Computed values

Compound & Symmetry & Method & Result & experiment \\
\hline
monoclinic KTcCl$_3$ & #15 & r2SCAN+rVV10 & calculated direct gap E$_g$^dir 2.07 eV & - \\
tetragonal Tl$_2$MnCl$_6$ & #82 & r2SCAN+U & calculated direct gap E$_g$^dir 0.89 eV & - \\
HgIBr & Pca21 & HSE & calculated direct gap E$_g$^dir 3.05 eV & HgIBr (alloy, Cmc21): band gap = 2.7 eV (approximate absorption edge from UV-vis diffuse reflectance) \\
tetragonal K$_3$Mg$_2$F$_7$ & #139 & PBE0 & calculated direct gap E$_g$^dir 9.84 eV; ρ$_{calc}$ 2.93 g/cm3 & - \\
Ra2LaNbO6 & C2/m & HSE & calculated direct gap E$_g$^dir 4.56 eV; ρ$_{calc}$ 7.81 g/cm3; energy above the convex hull of competing phases -10 meV/atom & - \\
rhombohedral SnTe & - & HSE & calculated direct gap E$_g$^dir 0.29 eV & SnTe (NaCl type, Fm-3m): band gap = 0.18 eV (at L) \\
tetragonal LiPN$_2$ & #122 & HSEsol & calculated direct gap E$_g$^dir 5.95 eV; ρ$_{calc}$ 3.00 g/cm3; energy above the convex hull of competing phases -214 meV/atom & - \\
cubic Na$_3$AlF$_6$ & #225 & HSE & calculated direct gap E$_g$^dir 8.40 eV & - \\